Simulation summary

r2SCAN meta-GGA gives tetragonal AgCu₈ (No. 139) an average interband contribution to Im(ε) in the 800–2500 nm range of 3.9.
r²SCAN+U gives monoclinic CoBe₂F₆ (No. 15) an electric field gradient Vzz at Be of 0.20 ×10²¹ V/m², an asymmetry parameter η of the Be EFG tensor of 0.75, a magnitude of the Be quadrupole coupling constant of 0.262 MHz, a highest ν_NQR(Be) of 0.143 MHz, an electric field gradient Vzz at Co of -8.71 ×10²¹ V/m² and an asymmetry parameter η of the Co EFG tensor of 0.59.
r2SCAN meta-GGA predicts that tetragonal AgLaOSe (No. 129) has a volume per atom of 20 Å³ per atom.
r2SCAN meta-GGA predicts that orthorhombic PdRh₅Sc₆ (No. 71) has a mean net atomic charge of Sc from Bader analysis of 1.58 e, a mean net atomic charge of Rh from Bader analysis of -1.61 e and a mean net atomic charge of Pd from Bader analysis of -1.42 e.
r2SCAN meta-GGA predicts that orthorhombic Ga₅AgMg₆ (No. 65) has a magnetic moment per atom of 0.0 μB per atom.
r2SCAN meta-GGA gives orthorhombic Zn₅MnZr₆ (No. 71) a calculated density of 7.15 g/cm3, an energy relative to the most stable decomposition products of 39 meV/atom, an E_coh per atom of 3.98 eV per atom and a N(EF) of 0.49 per eV per atom.
HSE06 + SOC gives n-type conduction in monoclinic Bi₂Ge₃S₆ (No. 12) a thermopower at 600 K for a doping level of 1e+18 cm⁻³ of -321 uV/K, a thermopower at 600 K for a doping level of 1e+19 cm⁻³ of -238 uV/K, a thermopower at 600 K for a doping level of 1e+20 cm⁻³ of -91 uV/K and a thermopower at 600 K for a doping level of 1e+21 cm⁻³ of -63 uV/K.
r2SCAN meta-GGA gives monoclinic InYNa₂O₄ (No. 10) a mean net atomic charge of Na from Bader analysis of 0.87 e, a mean net atomic charge of Y from Bader analysis of 2.17 e, a mean net atomic charge of In from Bader analysis of 1.85 e and a mean net atomic charge of O from Bader analysis of -1.44 e.
r2SCAN meta-GGA gives tetragonal RhCo₂Cr (No. 119) a volume scaling exponent of the magnetic moment of 1.27 and a bulk modulus −V(∂P/∂V) of 174 GPa.
r2SCAN meta-GGA gives hexagonal GaMnGd₃S₇ (No. 173) (calculated at 600 K) a frequency ω at which the normalized cumulative κL of 100 nm grains reaches 50% of 37 cm^-1 and a frequency ω at which the normalized cumulative κL of 100 nm grains reaches 90% of 90 cm^-1.
r²SCAN+rVV10 predicts that triclinic C₁₂H₂₆Br₂CaN₆O₈ (No. 2) has a volume per atom of 10 Å³ per atom. When it is measured, the volume is 10.20 Å³/atom (295 K, diffraction).
r2SCAN meta-GGA predicts that tetragonal Sn₂ZnPdSr (No. 129) has a width of the photon-energy range with hyperbolic dispersion of 0.00 eV and an average interband contribution to Im(ε) in the 800–2500 nm range of 30.
r2SCAN meta-GGA gives monoclinic Bi₄O₉B₂ (No. 14) an electron–LO-phonon coupling constant αe of 3.16, a conduction-band polaron binding energy of 152 meV, a polaron mass for electrons of 1.9 m_0, a Fröhlich polaron coupling constant for holes of 6.15 and an effective LO phonon energy ħω_LO of 46 meV.
HSE06 hybrid DFT gives wurtzite GaN (P63mc) (-1% biaxial strain in the (10-10) plane) a theoretical lowest direct bandgap of 3.275 eV. Experiment gives unstrained GaN (hexagonal, P63mc) a band gap of 3.4 eV.
r2SCAN meta-GGA predicts that orthorhombic BaLi₂P₄ (No. 70) has a bulk-to-shear modulus ratio of 2.15, a longitudinal speed of sound of 4.80 km/s, a transverse acoustic velocity of 2.57 km/s, a Debye sound velocity vD of 2.87 km/s, a Debye characteristic temperature of 313 K and a minimum lattice contribution to the thermal conductivity of 0.74 W/m·K.
r2SCAN meta-GGA gives tetragonal Cu₄Ni₂Sc (No. 139) a CIE L* of 80, an a* of 3, a b* value of 4 and a metric chroma C*ab of 5.
HSE06 hybrid DFT predicts that triclinic Fe₅Mn₃O₁₂ (No. 1) has a theoretical smallest direct gap of 2.24 eV.
r2SCAN meta-GGA gives cubic PdYbH₃ (No. 221) a scattering efficiency of the strongest Raman-active phonon of 0 ×10⁻⁹ per cm per sr and a Raman scattering efficiency dS/dΩ summed over all modes of 0 ×10⁻⁹ per cm per sr.
r²SCAN+rVV10 predicts that orthorhombic Ba₃Te₂Se (No. 71) has a hole effective mass along the a axis of 0.54 m_0, a c-axis hole mass mh,c of 0.80 m_0 and a b-axis hole mass mh,b of 0.82 m_0.
r2SCAN meta-GGA gives trigonal Y₂LaP₃ (No. 164) an ε1 at 633 nm of 8.3 and an imaginary part of the dielectric function at 633 nm of 9.4.
r²SCAN+rVV10 predicts that cubic CdPo (No. 216) has a volume per atom of 38 Å³ per atom. As measured, it has a volume of 37.01 Å³/atom (diffraction).
r²SCAN+D3(BJ)-ATM gives tetragonal AlP (No. 136) (ε_biax = +1.5% in the (100) plane) a strain-induced change in total energy of 3.851 meV/atom and an average in-plane stress (tensile positive) of 2.031 GPa.
r²SCAN+rVV10 gives L10 GaTi a theoretical electronic band gap of 0.0 eV.
HSE06 hybrid DFT gives the (112̄0) surface of trigonal ScY₂N₃ (No. 164) (thickness t = 8.4 Å) a theoretical electronic band gap of 1.0 eV.